First-principles data

Cs4BiAsO5 (space group Cm) | HSE06+BSE | E_B of the lowest-lying direct exciton 1.085 eV | lowest optically allowed excitonic transition energy 2.602 eV | photon energy at which the absorption coefficient reaches 10 μm⁻¹ 2.520 eV
In₃PdBa (space group Cmcm) | DFT-r2SCAN | enthalpy of formation -0.63 eV atom⁻¹
TlCaAsO4·6H2O (space group Pmn21) | DD-r2SCANH with spin-orbit coupling | energy by which the lowest direct gap exceeds the band gap with the DD-r2SCANH functional 0.06 eV
CsCrO₄H (space group P2₁/c) | DFT-r2SCAN | electron effective mass 5.80 m0
SnAg₂TeS₂ (space group Imm2) | r2SCAN+rVV10 | energy above the hull (EAH) 67 meV/atom | atomisation energy per atom 3.31 eV atom⁻¹ | D_calc 5.44 g/cm3 | E_form (SOC) -0.230 eV atom⁻¹
AlNaK₂P₂ (space group Ibam) | r2SCAN+rVV10 shifted to the HSE06 gap | calculated absorption edge offset above E_g 0.34 eV | lowest photon energy with direct absorption coefficient α_dir ≥ 10 μm⁻¹ 3.11 eV | direct absorption coefficient at 589 nm 0.00 per μm | ideal PCE at 0.5 μm absorber thickness (direct transitions only) 6.2 %
AuLiNi₆Pt₄ (space group I4/mmm) | MACE-MPA-0 (machine-learned potential) | lowest optical phonon frequency at Γ (imaginary shown as negative) 62.51 cm-1
V₄AmY₃O₁₆ (space group C222) | DFT-r2SCAN | density of states effective mass for electrons 13 m0 | effective density of states in the conduction band at 300 K 1.2e+21 per cm³ | energy difference from the first conduction band to the next with the same spin 0.50 eV | energy distance to the bottom of the conduction band of opposite spin 0.59 eV | m_h* 47 m0 | density-of-states mass m_d* for holes 14 m0
Al₈Au₄SrSi (space group P4mm) | DFT-r2SCAN | Drude plasma frequency 4.59 eV | √⟨v_F²⟩ 7.41 ×10⁵ m/s | product of resistivity and mean free path 18.5 ×10⁻¹⁶ Ω m² | minimum plasma frequency 2.54 eV | max. plasma freq. 5.33 eV | ρ_0λ along the best axis 14.2 ×10⁻¹⁶ Ω m²
Fd3̄m ZrMo₂(111)/C2/c Nb₂O₅(100) stack | r2SCAN+rVV10 | shortest film–substrate distance 2.12 Å | interface dipole (ID) -1.35 eV
P6₃/mmc Nb₄AlC₃(0001)/Pcca BiGaO₃(001) stack | r2SCAN+rVV10 | shortest film–substrate distance 2.09 Å | interface dipole (ID) -0.428 eV
PdSnF6 (space group R-3) | DFT-r2SCAN | single-axis rms displacement u_rms (Pd, 0 K) 0.038 Å | single-axis rms displacement u_rms (Sn, 0 K) 0.035 Å | single-axis rms displacement u_rms (F, 0 K) 0.066 Å
RbI₂ (space group I4/mmm) | WC (remark: without LO-TO splitting) | highest Γ-point phonon frequency 161 cm-1
Sn2Te3 (space group P-1) | r2SCAN+rVV10 | shear modulus 10.0 GPa | Young modulus 25.1 GPa | negative ratio of transverse to axial strain 0.26 | D_calc 6.09 g/cm3 | hydrostatic bulk modulus 16.3 GPa | universal anisotropy index (5G_V/G_R + K_V/K_R − 6) 2.9
Mn₂AsO₅H (space group Pnnm) | r2SCAN+U | per-atom electron population of the occupied Mn(3d) states 5.2 | centre of gravity of the occupied Mn 3d states with respect to the top of the valence band -2.39 eV | per-atom electron population of the occupied H(1s) states 0.3 | centre of gravity of the occupied H 1s states with respect to the top of the valence band -6.95 eV | per-atom electron population of the occupied As(4s) states 0.5 | centre of gravity of the occupied As 4s states with respect to the top of the valence band -9.99 eV
CoMnTe2 (space group P-3m1), (10-10) surface | DFT-r2SCAN | work function Φ 4.97 eV
Pt₃IrW₄ (space group Fmm2), -0.8% uniaxial strain along [010] | DFT-r2SCAN | density of states N(E) averaged over approximately E_F ± 0.2 eV 0.489 states/eV per atom | strain energy per atom 1.781 meV/atom | σ (uniaxial, tension positive) -4.654 GPa
Li₂RbSbI₆ (space group R3̄) | r2SCAN+rVV10 | mean Bader basin volume V_Bader of Rb 30.0 Å^3 | mean Bader basin volume V_Bader of Li 4.2 Å^3 | mean Bader basin volume V_Bader of Sb 22.8 Å^3 | mean Bader basin volume V_Bader of I 50.9 Å^3
Cu₂SrO₂ (space group I4₁/amd), +2.25% uniaxial strain along [110] | DFT-HSE06 | calculated lowest direct bandgap 3.168 eV | directional harmonic mean hole mass ⟨1/m_h*⟩⁻¹ 0.855 m0 | strain energy per atom 1.193 meV/atom | σ (uniaxial, tension positive) 1.319 GPa [experimental value: unstrained Cu2SrO2 (I41/amd): band gap 3.3 eV]
Hf₃C₂N (space group Immm) | DFT-r2SCAN | interband ε_2 at 0.5 eV 9.7 | interband ε_2 at 0.75 eV 5.3 | interband ε_2 at 1 eV 3.8 | interband ε_2 at 1.25 eV 2.8 | interband ε_2 at 1.5 eV 5.2 | interband ε_2 at 2 eV 4.8
Zn₃Sn on top of amorphous HfO₂ | DFT-r2SCAN (remark: a learned potential made the glass; this method failed a lab check: effective work function on HfO₂) | effective work function 3.98 eV
baddeleyite-type HfO₂, Si_Hf-La_Hf associate | DFT-r2SCAN (remark: some electrons of La_Hf–Si_Hf(-3) may be the host's own; some electrons of Si_Hf(-2) may be the host's own) | complex binding energy for (La_Hf-Si_Hf)[3-] from La_Hf[1-] + Si_Hf[2-] (positive if bound) 0.03 eV
CaAl2Se2S2 (space group Cccm), at 600 K | DFT-r2SCAN | median mean free path of heat-carrying phonons 4.2 nm | median group velocity of heat-carrying phonons 2.5 km s⁻¹ | thermal-conductivity-weighted median phonon lifetime 1.7 ps
Sc3AlC3 (space group Pmma) | DFT-r2SCAN | ε_1 at 633 nm 0.27 | Im(ε) at 633 nm 12
Cs₂CrUO₁₂I₂ (space group P2₁/c) | DFT-r2SCAN | electric field gradient V_zz at Cr -1.31 ×10²¹ V/m² | asymmetry parameter of the electric field gradient at Cr 0.49 | modulus of the chromium nuclear quadrupole coupling e²Qq/h 4.74 MHz | max. NQR freq. (Cr) 2.46 MHz | electric field gradient V_zz at U 90.0 ×10²¹ V/m² | asymmetry parameter of the electric field gradient at U 0.32
Ru₂SrS₅ (space group Cmc2₁) | DFT-r2SCAN | atomic volume 18.0 Å³ per atom
Sn₂Pd₈Mg (space group Immm) | PBEsol+DMFT at 600 K with a fixed double counting | relative DMFT spectral weight of the magnetic ions at the poorer gap edge (taken as 0 for no gap or a gap set by a wide band) 0.00 %
Mg2CdN2 (space group I4/mmm), (110) surface, 6.6 Å film | PET-OMAD-S (machine-learned potential) | surface energy σ 0.64 J m-2
RuNiV₂ (space group P4/mmm) | DFT-r2SCAN | per-atom electron population of the occupied V(3d) states 3.9 | band center ε_3d − E_F of occupied V states -2.07 eV | per-atom electron population of the occupied Ni(3d) states 8.8 | band center ε_3d − E_F of occupied Ni states -2.31 eV | per-atom electron population of the occupied Ru(4d) states 7.4 | band center ε_4d − E_F of occupied Ru states -3.10 eV
Zr₃Ca₂O₈ (space group C2/m), electrons | r2SCAN with spin–orbit coupling | 600 K Seebeck coefficient when doped to 1e+18 carriers per cubic centimeter -630 uV/K | 600 K Seebeck coefficient when doped to 1e+19 carriers per cubic centimeter -432 uV/K | 600 K Seebeck coefficient when doped to 1e+20 carriers per cubic centimeter -241 uV/K | 600 K Seebeck coefficient when doped to 1e+21 carriers per cubic centimeter -93 uV/K
Sc5MgCo4 (space group P4/mmm), (100) surface, ending in Co (out of MgCo4) over 5 Sc | DFT-r2SCAN | work function Φ 3.54 eV
Sr7Mn4O12 (space group P21/c) | DFT-HSE06 | optical permittivity ε_opt 4.19 | optical index n 2.05 | Δn 0.121 | reflectivity below the band gap 0.118 | optical polarizability 41.3 Å³ per formula unit